First-principles data

When CrNaSe2 (R-3m) is measured, the saturation moment per atom is 0.75 μB (single crystal, in a saturating field, 2 K, SQUID magnetometry).
Q: What does r2SCAN give for CrNaSe2 [#166]?
A: The magnetic moment is 0.75 μ_B/atom.

Q: What does r2SCAN+rVV10 give for magnesium selenide [#216]?
A: The magnetic moment is 0.00 μ_B/atom.

Q: What does r2SCAN give for ZrThSc3CN4 [#8]?
A: The magnetic moment is 0.00 μ_B/atom.

Q: What does r2SCAN give for Sn2Ga2Ti [#224]?
A: The magnetic moment is 0.00 μ_B/atom.